{"compound": "tetragonal Na₃LaH₂O₂", "space_group": "#139", "method": "an estimate of Ce³⁺'s light (PBEsol ΔSCF and a learned potential's force constants)", "estimated Ce³⁺ Stokes shift [eV]": 0.28, "estimated bandwidth of each component of the Ce³⁺ emission doublet at room temperature [meV]": 267}